First-principles data

With r²SCAN0, we obtain for NaCl-type thulium monotelluride (4f states included as valence states) a calculated min. direct gap of 1.38 eV. When it is measured, the band gap is 0.35 eV. With r²SCAN+U, we obtain for Rb3Li2PuBr9 [P-3m1] a calculated min. direct gap of 0.67 eV and a calculated energy gap including spin-orbit interaction of 0.85 eV.